Simulation summary

SiAs₂ (#55) by HSE06+D3 -> calculated minimum direct energy gap 1.29 eV, mass density 4.63 g cm⁻³, E_compound − E_competing phases -21 meV per atom; vs observed: density = 4.3 g/cm³
antifluorite Li₂S, [110]–[001] shear strain: +4.5% by GW (G0W0 from PBE) -> calculated smallest direct gap 5.939 eV
hexagonal NiSb, at a pressure of 10 GPa by DFT (LDA) -> electronic DOS in a window of about ±0.2 eV centered on the Fermi energy 0.449 states/eV per atom
Ca₃Au₅P₄ (#166) by r2SCAN+rVV10 -> magnetic moment 0.00 μB/atom
Ta₃Nb₄N₇ (#12) by PET-OMAD-S (machine-learned potential) -> lowest zone-centre optic mode frequency (negative when imaginary) -83.95 1/cm
Y2C2IBr, sheet by DFT-r2SCAN (remark: doubtful) -> workfunction 4.29 eV
CoGe2TaS8 (Pm) by a learned potential, which relaxed it where DFT didn't -> V (MLIP-relaxed) 18.71 A^3/atom, formation energy from geometry optimization with a machine learning interatomic potential alone -0.582 eV per atom, ML-potential energy above competing phases at the potential's own optimised structure 66 meV per atom
SiC (#156), at a pressure of 2.5 GPa by DFT-PBE -> hole conductivity effective mass (directional harmonic mean) 0.572 m_e; vs observed: SiC (α, P63mc) at ambient pressure: hole mass = 1 m_e (weighted average)
LiAl(SO₄)₂ (#143) by DFT-r2SCAN -> V/N 16.1 A^3/atom
Cs₂ZnSiO₄ (#82) by DFT-r2SCAN -> magnetic moment 0.00 μB/atom
BaMgAlI7 (P1) by DFT-HSE06 -> calculated minimum direct energy gap 3.94 eV, calculated fundamental gap including spin–orbit effects 3.74 eV
Cd(OH)₂ (#31) by r2SCAN+D3 -> V/N 9.7 A^3/atom; vs observed: Cd(OH)2 (Cm): volume = 9.85 Å³/atom (diffraction)
TiCoAl₅ (#123) by DFT-r2SCAN -> bulk resistivity at room temperature 11.1 micro-ohm cm
GdMgPt (#189) by DFT-PBE -> max. atomic moment 7.00 μB, net magnetization 0.00 T, spin polarization ratio at the Fermi energy (absolute value) 0.0 %, E(lowest non-FM order) − E(FM) -5 meV per magnetic atom; vs observed: saturation moment per atom = 2.407 μB (saturation magnetization)
WVC2 (R3m) by DFT-PBEsol -> lowest zone-centre optic mode frequency (negative when imaginary) 123.1 1/cm
AcPtP (#198), (110) slab by DFT-r2SCAN -> surface energy σ 0.96 J/m²
Cs₂NaVCl₆ (#225) by r2SCAN+rVV10 (remark: the magnetic order is undecided) -> max. atomic moment 1.73 μB, net magnetization 0.09 T, E(lowest non-FM order) − E(FM) 1 meV per magnetic atom
Co2Si-type Fe₂P by DFT-r2SCAN -> magnetic moment 1.02 μB/atom; vs observed: Fe2P (P-62m): saturation moment per atom = 0.98 μB (single crystal, 4.2 K, magnetization along the principal axes)
CsCuS (#63) by PBEsol, at 300 K with vibrations -> PBEsol volume at room temperature including vibrational effects 33.33 A^3/atom
PbFe₂Se₄ (#87) by r2SCAN+rVV10 -> calculated minimum direct energy gap 1.10 eV
La₆PbBi (#225) by DFT-r2SCAN -> V/N 32.7 A^3/atom
Cd₃ZnTe₂Se₂ (#35) by DFT-HSE06 -> calculated electronic band gap 1.31 eV
Y₅Se₇ (#12) by DFT-r2SCAN -> photon-energy span of the optically clear window above the lowest-lying plasmon mode 0.12 eV, width of the photon-energy interval showing hyperbolic behaviour 0.53 eV, C* 9, L* 51, CIELAB a* -1, colour coordinate b* -9
W₃Os (#223) by DFT-r2SCAN -> mass density 19.81 g cm⁻³, cohesive energy per atom 7.94 eV per atom, total density of states (TDOS) at EF 0.847 per eV per atom; vs observed: W3Os (phase not stated): density = 19.9 g/cm³ (approximate)
ErZnGa (#186) by PBEsol, Reuss's bound at 300 K -> BR (300 K, PBEsol) 81.4 GPa
Mn₂P (#189), without spin polarization by AM05 -> V/N 10.6 A^3/atom; vs observed: Mn2P (P-62m): volume = 12.26 Å³/atom (diffraction)
La(CN₂)F (#63) by DFT-HSE06 (remark: without LO-TO splitting) -> highest phonon wavenumber at q = 0 (without LO–TO splitting) 2106 1/cm
Bi₂Mn₃O₉ (#10) by r2SCAN+U (remark: the magnetic order is undecided) -> max. atomic moment 2.65 μB, net magnetization 0.47 T, E(lowest non-FM order) − E(FM) 0.0 meV per magnetic atom
CoB₂O₃F₂ (#155) by r2SCAN+U+rVV10 -> max. atomic moment 2.56 μB, net magnetization 0.00 T, E(lowest non-FM order) − E(FM) -7 meV per magnetic atom
LiP (#14), temperature: 300 by DFT-r2SCAN -> highest principal lattice thermal conductivity (LTC) at room temperature from an r2SCAN phonon BTE calculation 2.98 W/mK, isotropic average of the lattice thermal conductivity tensor at room temperature without isotopic disorder (phonon Boltzmann equation, r2SCAN meta-GGA) 2.11 W/mK, four-phonon contribution to the total scattering rate of heat-carrying phonons at room temperature (BTE, r2SCAN) 10 %, κ-weighted median phonon MFP (r2SCAN, BTE, 300 K) 12.5 nm
Al(N₃)₃ (#155) by a fit to the RPA's screening (on r2SCAN's bands) -> screening parameter μ 1.28 Å⁻¹
K₄PbO₄ (#121) by DFT-r2SCAN -> V/N 20.1 A^3/atom; vs observed: K4PbO4 (P-1): volume = 20.79 Å³/atom (diffraction)